Rb₂Np₃IrO₁₂ [P1, #1]; r2SCAN+U; volume per atom: 18 Å3/atom
Cs2NaErBr6 [Fm-3m]; r2SCAN+rVV10; volume per atom: 35 Å3/atom
K₂ReOBr₅ [I4mm, #107]; r2SCAN+rVV10; volume per atom: 29 Å3/atom
Tl₂CaS₂ [R3̄m, #166]; r2SCAN+rVV10; volume per atom: 27 Å3/atom
silver tetracyanoborate [P4̄3m, #215], at 1.5 GPa; WC; volume per atom: 18 Å3/atom
CdBe₇S₅Se₃ [P3m1, #156], +1.5% biaxial strain in the (0001) plane; PBEsol; volume per atom: 17 Å3/atom
Ca2IrZn6 [P-3m1]; r²SCAN; volume per atom: 18 Å3/atom
A15 Nb₃In, +2% biaxial strain in the (001) plane; PBEsol; volume per atom: 19 Å3/atom [lab value: unstrained Nb3In (Pm-3n): volume 18.64 Å³/atom (diffraction)]
DyCdGa [P6₃mc, #186]; r²SCAN; volume per atom: 22 Å3/atom
Rb₂Ga₂As₂O [C2/m, #12]; HSE06; volume per atom: 25 Å3/atom
Mg₄PdPtSi₂ [P6̄m2, #187]; r²SCAN; volume per atom: 17 Å3/atom
Ga2O3 [Pbcn], +0.5% biaxial strain in the (010) plane; MACE-MPA-0 (machine-learned potential); volume per atom: 10 Å3/atom [lab value: unstrained Ga2O3 (C2/m): volume 10.44 Å³/atom (273 K, diffraction)]
Mo₃GaC₂ [P6̄m2, #187]; r²SCAN; volume per atom: 12 Å3/atom
V₂Rh₉Zn [P4/mmm, #123]; r²SCAN; volume per atom: 14 Å3/atom
Cu₂MnHfS₄ [Pc, #7]; r2SCAN+rVV10; volume per atom: 19 Å3/atom
Na₅PI₂ [R3̄m, #166]; r²SCAN; volume per atom: 32 Å3/atom
Nb₂AlC MAX phase [P6₃/mmc, #194]; vdW-DF-cx; volume per atom: 14 Å3/atom
AgAuCuSbS₄ [P222, #16]; PET-MAD-S 1.6 (machine-learned potential); volume per atom: 28 Å3/atom
Ag₃Pt [I4/mmm, #139]; rMS-RPBEl; volume per atom: 17 Å3/atom
Au₅In [P6̄m2, #187]; HSE06; volume per atom: 18 Å3/atom
AgSn₄Se₆ [Cm, #8]; r2SCAN+rVV10; volume per atom: 26 Å3/atom
Au(SeO₃)Br [P1̄, #2]; r2SCAN+rVV10; volume per atom: 18 Å3/atom
HfVRh6 [P4/mmm]; r²SCAN; volume per atom: 14 Å3/atom
ScNbSi₂ [P2/c, #13]; r²SCAN; volume per atom: 16 Å3/atom